Ag1 Ce1 Cl6 Fr2 [No. 225] / r2SCAN+U / unsigned on-site spin magnetic moment (Ce, w/ SOC) 0.98 μB / net spin magnetisation including spin-orbit coupling 0.99 μB per formula unit
MgPTe3 [R-3] / r2SCAN+rVV10 / 11 component of the elastic stiffness tensor in Voigt notation 73.4 GPa / 12 component of the elastic stiffness tensor in Voigt notation 19.1 GPa / 13 component of the elastic stiffness tensor in Voigt notation 9.7 GPa / 33 component of the elastic stiffness tensor in Voigt notation 26.4 GPa / 44 component of the elastic stiffness tensor in Voigt notation 10.7 GPa / 14 component of the elastic stiffness tensor in Voigt notation -0.3 GPa
PtB (platinum monoboride) [No. 139] / rSCAN / calculated energy band gap 0.00 eV
Ca2 Ga4 Pd3 Si1 [No. 115] / r2SCAN / Bader partial charge averaged over Ca sites 1.42 e / Bader partial charge averaged over Pd sites -1.00 e / Bader partial charge averaged over Ga sites 0.13 e / Bader partial charge averaged over Si sites -0.36 e
Ba4 Na1 O12 Sb3 [No. 229] / r2SCAN / Bader partial charge averaged over Na sites 0.88 e / Bader partial charge averaged over Ba sites 1.60 e / Bader partial charge averaged over Sb sites 2.99 e / Bader partial charge averaged over O sites -1.35 e
KAuF₆ (potassium hexafluoroaurate) [No. 166] / r2SCAN / volume per atom 15.1 Å³/atom [measured: volume = 14.83 Å³/atom (diffraction)]
F6 K2 Pa1 [No. 136] / r2SCAN / E(VB) − E(VB−1) in the spin channel of the valence-band maximum 0.00 eV
Cu2ScInO4 [P-3m1], Sc on In's site, in the growth that favours it most / r2SCAN with HSE06 band edges / ΔHf (EF = E_VBM + Eg/2) 0.12 eV
Ir1 Mg1 Sc1 [No. 189] / r2SCAN / unscreened intraband plasma energy 3.43 eV / lowest principal unscreened plasma frequency 3.36 eV / lowest volume plasmon energy Ep 10.26 eV / LSPR quality factor −ε′/ε″ (λ = 633 nm) 0.12 / opaque-surface solar absorptance α_sol 40 % / visible light transmittance of a 10 nm film 22 %
Cu1 F7 Rb4 [No. 12] / r2SCAN / principal EFG component Vzz at the Cu site 11.4 ×10²¹ V/m² / quadrupole asymmetry parameter for copper 0.13 / Cu quadrupolar coupling constant CQ (absolute value) 60.7 MHz / highest pure quadrupole resonance frequency of copper 30.4 MHz
Ba1 Fe4 P4 Y1 [No. 123], external pressure of 3 GPa / MACE-MPA-0 (machine-learned potential) / bulk elastic modulus 91 GPa
Ba2Ag2CuZnF14 [C2/c] / r2SCAN / volume per atom 13.6 Å³/atom
Cu1 Pt1 Y2 [No. 31] / r2SCAN / DOS at the Fermi level (SOC included) 0.65 per eV per atom / cohesive energy Ec including the spin-orbit interaction 5.13 eV per atom
hexagonal MoTe₂(0001)/orthorhombic RuP₂(001) heterojunction / r2SCAN+rVV10 with HSE06 band edges / valence band discontinuity ΔEv (positive if higher in the film) -0.0789 eV / conduction band discontinuity ΔEc (positive if higher in the film) 0.0837 eV
Bi1 O6 Sb1 Ti1 [No. 163] / r2SCAN / vibrational free energy F_vib at T = 50 K 65 meV per atom / vibrational free energy F_vib at T = 100 K 63 meV per atom / vibrational free energy F_vib at T = 200 K 53 meV per atom / vibrational free energy F_vib at T = 298 K 35 meV per atom / vibrational free energy F_vib at T = 600 K -55 meV per atom / vibrational free energy F_vib at T = 1000 K -229 meV per atom
ordered Sr₀.₅Ca₀.₅Se [No. 166], (101̄4)-oriented surface, top layer SrCaSe₂, then SrCaSe₂ / r2SCAN+rVV10 / Δz of surface Se (positive away from the slab center) 0.03 Å / Δz of surface Sr (positive away from the slab center) -0.01 Å / Δz of surface Ca (positive away from the slab center) -0.13 Å
C₁₇H₁₇N₃Zn [No. 15] / r2SCAN+rVV10 / average Bader volume per N atom 13.5 Å^3 / average Bader volume per H atom 6.8 Å^3 / average Bader volume per Zn atom 12.9 Å^3 / average Bader volume per C atom 10.5 Å^3
c-boron nitride, complex formed by an O atom occupying a N lattice site and a Si atom occupying a B lattice site (ON–SiB) / HSE06 / binding energy for O_N• + Si_B• ⇌ (O_N-Si_B)•• (positive if bound) -0.93 eV / binding energy for O_N′ + Si_B• ⇌ (O_N-Si_B)× (positive if bound) 2.02 eV
Co2 Sc2 Zn1 [No. 71], (100)-oriented surface, 5.9 Å thick / rev-vdW-DF2 (remark: doubtful: it includes the strain energy of another functional's geometry) / surface energy per unit area 1.88 J m⁻²
Cu1 S7 Si1 Y3 [No. 173], Al atom occupying a Si lattice site (AlSi), in the growth regime where the defect forms most readily / r2SCAN with HSE06 band edges (remark: further charges may be stable) / formation energy at the VBM for charge state +1 1.11 eV / formation energy at the VBM for charge state 0 0.90 eV / formation energy at the VBM for charge state -1 1.30 eV
Nd1 Ni9 Si2 [No. 141] / r2SCAN / interband contribution to ε2 at 3 eV 10 / interband contribution to ε2 at 5 eV 6.2
LiNO₃·3H₂O [No. 63] / r2SCAN+rVV10 (remark: has imaginary modes; without LO-TO splitting) / highest Γ-point phonon frequency 3676 cm-1
B1 Mn1 W1 [No. 51] / r2SCAN / shear modulus 190 GPa / elastic modulus (E) 462 GPa / Poisson's ratio σ 0.22 / density ρ 13 g cm⁻³ / incompressibility K 273 GPa / Ranganathan–Ostoja-Starzewski anisotropy index 0.16
Hf1 Pt1 S6 V1 [No. 156], lattice fixed to that of HfNbPtS₆ / PBEsol / N(E) within ~0.2 eV of EF 0.275 states/eV per atom / spin polarization near EF 74.91 % / max. atomic spin moment ms 1.429 μB
Cd2 Hg1 S3 [No. 9], S monovacancy (VS), Wyckoff position 4a (0.37, 0.42, 0.12) / DD-RSH-CAM (remark: further charges may be stable) / (+2/0) defect level above the top of the valence band 1.36 eV / (+2/0) defect level below the bottom of the conduction band 0.57 eV
Bi1 Cs1 F6 K1 [No. 156] / SevenNet-0 (machine-learned potential) (remark: doubtful: the cell and its end members may not have kept one structure) / ΔH_mix relative to Cs₂BiF₆ (P3̄m1) and K₂BiF₆ (P3̄m1) 10.21 meV per atom
(C6H8N4)Cl2 [C2/m] / r2SCAN+rVV10 shifted to the HSE06 gap / absorption threshold for vertical transitions at α = 1 μm⁻¹ 3.71 eV / calculated offset of the absorption onset above the band gap 0.06 eV / absorption threshold for vertical transitions at α = 10 μm⁻¹ 3.73 eV / 589 nm absorption coefficient due to k-conserving transitions 0.00 per μm / ideal solar cell efficiency η (thickness L = 0.5 μm, direct absorption) 0.5 %
α-gallium oxide / r2SCAN / thermal expansion coefficient along the a axis at room temperature 6.3 ppm/°C / b-axis CTE at room temperature 6.3 ppm/°C / linear thermal expansion coefficient along the c axis at room temperature 8.6 ppm/°C [measured: linear thermal expansion coefficient = 11 10⁻⁶/K (α (corundum), powder, along c)]
CuScF5 [C2/c] / r2SCAN+U / energy above the convex hull 31 meV per atom / density ρ 3.76 g cm⁻³
Ag1 Fe4 La3 O12 [No. 6] / r2SCAN+U / 4d-projected electron count per Ag site in the occupied bands 9.9 / occupied Ag 4d band center relative to the Fermi level -1.74 eV / 5d-projected electron count per La site in the occupied bands 1.1 / occupied La 5d band center relative to the Fermi level -3.53 eV / 4f-projected electron count per La site in the occupied bands 0.2 / occupied La 4f band center relative to the Fermi level -2.60 eV
Br6 Cs1 Hg1 Pa1 [No. 163] / r2SCAN+rVV10 / ΔEf -1.49 eV per atom
La2MgAg3Al4 [P-4m2] / r2SCAN / principal EFG component Vzz at the La site 7.41 ×10²¹ V/m² / quadrupole asymmetry parameter for lanthanum 0.13 / La quadrupolar coupling constant CQ (absolute value) 36.9 MHz / highest pure quadrupole resonance frequency of lanthanum 7.90 MHz / principal EFG component Vzz at the Mg site -1.01 ×10²¹ V/m² / quadrupole asymmetry parameter for magnesium 0.00